trigonal Li$_{2}$SrMgSb$_{2}$ (lithium strontium magnesium antimonide) [P3m1, no. 156] was studied in r2SCAN, of the electrons alone, at long wavelengths, where its optical refractive index equals 2.983 and its refractive index anisotropy (Δn) equals 0.037.
Within r2SCAN meta-GGA, bcc Nb is found to have a mean free path of electrons at room temperature of 2.394 nm.
Within PBE+D3, zinc blende InP [F$\bar{4}$3m, no. 216] is found to have an electron effective mass m* of 0.05 m₀. In the lab, InP (F-43m) shows an electron mass of 0.077 m_e (conductivity).
Within rev-vdW-DF2, tetragonal intermetallic Hg$_{2}$Cd [I4/mmm, no. 139] is found to have a magnetic moment of 0.00 μB per atom.
Within r2SCAN meta-GGA, Sb3O4Cl [P4/mmm] is found to have a V/N of 16.0 Å^3/atom.
triclinic ordered ReTe$_{1.5}$S$_{0.5}$ [P$\bar{1}$, no. 2] was studied in HSE06 hybrid DFT, where its theoretical smallest valence-to-conduction band separation at the same k-point equals 1.32 eV.
Within WC, 3R-AgInO$_{2}$ (at 5 GPa) is found to have a theoretical minimum vertical band gap of 1.004 eV. When AgInO2 (3-layer polytype, R-3m) at ambient pressure is measured, the smallest direct gap is 3.0 eV (powder, diffuse reflectance).
Within r2SCAN meta-GGA, orthorhombic SrCa$_{2}$F$_{6}$ (strontium calcium fluoride) [Immm, no. 71] is found to have an electronic contribution to the dielectric constant from r2SCAN of 2.19.
hexagonal InN (-1.2% biaxial strain in the (11-20) plane) was studied in LAK, where its theoretical band gap equals 0.43 eV. In experiments on unstrained InN (wurtzite, P63mc), the band gap is 0.7 eV (298 K, approximate).
Within r2SCAN+rVV10, avogadrite (KBF4) [Pnma] is found to have a theoretical band gap of 9.31 eV.
monoclinic YScIn$_{2}$N$_{4}$ (yttrium scandium indium nitride) [Cm, no. 8] was studied in DFT-LDA, where its theoretical band gap equals 1.11 eV.
hexagonal K2 O9 Si4 [P6$_{3}$/m, no. 176] was studied in r2SCAN meta-GGA, where its magnetic moment equals 0.00 μB per atom.
orthorhombic intermetallic SrCaTl [Pnma, no. 62] (wavelength: 300, thickness: 10) was studied in GGA-PBEsol, where its colour coordinate b* equals 9, its chroma C* equals 10, its planar-surface α$_{s}$ equals 43 %, its T$_{vis}$ (daylight, 10 nm thick film) equals 36 %, its bandwidth of hyperbolic dispersion equals 0.00 eV and its ΔR between polarizations at 300 nm equals 9 points.
orthorhombic Sr$_{2}$CaF$_{6}$ (strontium calcium fluoride) [Immm, no. 71] was studied in r2SCAN meta-GGA, where its electronic contribution to the dielectric constant from r2SCAN equals 2.18.
cubic SrSn$_{3}$Te$_{4}$ (strontium tin telluride) [Pm$\bar{3}$m, no. 221] was studied in GGA-PBEsol (remark: doubtful), where its energy of mixing ΔE$_{mix}$ (reference states: SnTe and SrTe, both in space group Fm$\bar{3}$m) equals 31.98 meV per atom.
Within DD-r2SCANH with spin-orbit coupling, rhombohedral ScBr$_{3}$ (scandium bromide) [R$\bar{3}$, no. 148] is found to have a theoretical band gap of 5.08 eV. Experiment gives it an optical gap of 3.5 eV (p to d band edge, approximate, optical absorption).